1. tetragonal intermetallic Co4AuGa5 (P4/mmm, #123): r²SCAN electronic density of states near the Fermi level (within about 0.2 eV) 0.401 states/eV per atom, spin polarization near the Fermi level 23.06 %, highest spin moment of any atom 0.715 μ_B
2. orthorhombic In4NSb3 (Pmm2, #25): optB88-vdW electronic density of states near the Fermi level (within about 0.2 eV) 0.141 states/eV per atom
3. trigonal Sn3Se4Te2 (P-3m1, #164), +1.6% axial strain along [11-20] at fixed cross-section: r2SCAN+D3(BJ) electronic density of states near the Fermi level (within about 0.2 eV) 0.132 states/eV per atom, total energy per atom referenced to zero strain 1.705 meV atom⁻¹, stress along the uniaxial loading direction (positive for tension) 1.258 GPa
4. tetragonal intermetallic Pd4Zn5 (I4/mmm, #139): r²SCAN electronic density of states near the Fermi level (within about 0.2 eV) 0.339 states/eV per atom
5. Hf4TaC5 (I4/m): LDA electronic density of states near the Fermi level (within about 0.2 eV) 0.188 states/eV per atom
6. orthorhombic niobium titanium nitride Nb3TiN3 (Immm, #71): LDA electronic density of states near the Fermi level (within about 0.2 eV) 0.457 states/eV per atom
7. AuSnBi (P3m1): r²SCAN electronic density of states near the Fermi level (within about 0.2 eV) 0.445 states/eV per atom, average v_F 11.27 10⁵ m/s
8. rhombohedral titanium indium nitride Ti2InN (R-3m, #166): PBEsol electronic density of states near the Fermi level (within about 0.2 eV) 0.686 states/eV per atom, average v_F 2.446 10⁵ m/s, orientationally averaged unscreened plasma frequency 3.345 eV, unscreened plasma energy in the basal plane 3.277 eV, intraband plasma frequency ω_p (E ∥ c) 3.479 eV, c-axis resistivity–mean free path product 15.03 10⁻¹⁶ Ω m²
9. TiNi4Al5 (P4/mmm), (110) surface, 8.1 Å film: LDA electronic density of states near the Fermi level (within about 0.2 eV) 0.587 states/eV per atom
10. tetragonal Ga2AlAsSb2 (I-4m2, #119): r²SCAN electronic density of states near the Fermi level (within about 0.2 eV) 0.348 states/eV per atom
11. tetragonal intermetallic Hf2AuCu (P4/mmm, #123): HSE06 electronic density of states near the Fermi level (within about 0.2 eV) 0.801 states/eV per atom, average v_F 3.072 10⁵ m/s
12. orthorhombic zirconium cobalt silicide Zr2CoSi2 (Immm, #71), at the lattice parameters of Zr2PdSi2: LDA electronic density of states near the Fermi level (within about 0.2 eV) 0.739 states/eV per atom
13. trigonal lanthanum aluminum silicide LaAl2Si2 (P-3m1, #164), +1% (0001) biaxial strain: HISS electronic density of states near the Fermi level (within about 0.2 eV) 0.313 states/eV per atom, total energy per atom referenced to zero strain 1.978 meV atom⁻¹, average in-plane stress (tensile positive) 1.389 GPa
14. AuCu5Ga2 (I4/mmm): PBEsol+D3(BJ) electronic density of states near the Fermi level (within about 0.2 eV) 0.294 states/eV per atom
15. (10-11)-oriented rhombohedral vanadium tungsten oxide V6WO12 surface (R-3, #148), t_film = 11.2 Å: r²SCAN electronic density of states near the Fermi level (within about 0.2 eV) 0.224 states/eV per atom, spin polarization near the Fermi level 100 %, highest spin moment of any atom 1.700 μ_B
16. rhombohedral scandium carbide Sc3C2 (R-3m, #166): r²SCAN electronic density of states near the Fermi level (within about 0.2 eV) 0.259 states/eV per atom
17. L12 FePd3, +4.5% biaxial strain in (110), no Poisson relaxation: OFR2 electronic density of states near the Fermi level (within about 0.2 eV) 0.848 states/eV per atom, average v_F 3.114 10⁵ m/s, spin polarization near the Fermi level -47.71 %, highest spin moment of any atom 3.385 μ_B, total energy per atom referenced to zero strain 67.71 meV atom⁻¹, average in-plane stress (tensile positive) 15.44 GPa [measured: FePd3 (Pm-3m): ordered moment = 3 μB (for Fe, a preliminary value, reduced to 0 K, by neutron diffraction, on an ordered as-cast sample)]
18. orthorhombic Sc3CP (Cmcm, #63): optB88-vdW electronic density of states near the Fermi level (within about 0.2 eV) 0.849 states/eV per atom
19. half-Heusler MgPdSb: PBEsol electronic density of states near the Fermi level (within about 0.2 eV) 0.409 states/eV per atom, average v_F 8.201 10⁵ m/s
20. W2Ru (P-3m1), on the lattice of V2Ru: r2SCAN+rVV10 electronic density of states near the Fermi level (within about 0.2 eV) 0.859 states/eV per atom
21. cubic intermetallic Li2CdSn (F-43m, #216): r²SCAN electronic density of states near the Fermi level (within about 0.2 eV) 0.048 states/eV per atom, G_Hill 26.82 GPa, polycrystalline Young's modulus (Hill) 66.82 GPa, C11 58.09 GPa, C12 36.64 GPa, C44 48.67 GPa
22. hexagonal intermetallic Au3Ag3Al2 (P-62m, #189): optB88-vdW electronic density of states near the Fermi level (within about 0.2 eV) 0.232 states/eV per atom
23. tetragonal intermetallic Hf8NiPd (P4/mmm, #123), under uniaxial strain of -1% in the [110] direction: PBEsol electronic density of states near the Fermi level (within about 0.2 eV) 1.009 states/eV per atom, total energy per atom referenced to zero strain 0.777 meV atom⁻¹, stress along the uniaxial loading direction (positive for tension) -1.128 GPa
24. HfSeTe (C2/m), sheet, 2 layers: rVV10 electronic density of states near the Fermi level (within about 0.2 eV) 0.132 states/eV per atom
25. PtPdCu3 (Imm2), on the lattice of PtPdNi3: r²SCAN electronic density of states near the Fermi level (within about 0.2 eV) 0.471 states/eV per atom
26. trigonal TaV2SiC4 (P3m1, #156): r2SCAN+SOC electronic density of states near the Fermi level (within about 0.2 eV) 0.577 states/eV per atom
27. Sc2ZnAl (P4/mmm), +3% biaxial strain in the (110) plane: r2SCAN+D3(BJ) electronic density of states near the Fermi level (within about 0.2 eV) 0.596 states/eV per atom, average v_F 3.830 10⁵ m/s, total energy per atom referenced to zero strain 19.79 meV atom⁻¹, average in-plane stress (tensile positive) 5.309 GPa
28. orthorhombic In4AlAs2Bi3 (Imm2, #44): PBEsol electronic density of states near the Fermi level (within about 0.2 eV) 0.068 states/eV per atom, G_Hill 18.16 GPa, polycrystalline Young's modulus (Hill) 47.89 GPa, polycrystalline Poisson's ratio ν (Hill average) 0.319, longitudinal sound velocity v_l (polycrystalline) 3.254 km/s, polycrystalline shear wave velocity 1.678 km/s
29. OsTlOCl4 (C2/m), +2% biaxial strain in the (100) plane: PBEsol electronic density of states near the Fermi level (within about 0.2 eV) 0.526 states/eV per atom
30. monoclinic intermetallic Co4Ni3Cu (P2/m, #10), under uniaxial strain of +1% in the [010] direction: PBEsol electronic density of states near the Fermi level (within about 0.2 eV) 1.080 states/eV per atom, spin polarization near the Fermi level -70.37 %, highest spin moment of any atom 1.687 μ_B, total energy per atom referenced to zero strain 1.049 meV atom⁻¹, stress along the uniaxial loading direction (positive for tension) 3.005 GPa
31. La2PdZnAs2O2 (P-4m2), +1.6% uniaxial strain along [100]: rev-vdW-DF2 electronic density of states near the Fermi level (within about 0.2 eV) 0.448 states/eV per atom
32. cubic intermetallic TiNbMoIr (F-43m, #216): SCAN electronic density of states near the Fermi level (within about 0.2 eV) 0.315 states/eV per atom, average v_F 4.480 10⁵ m/s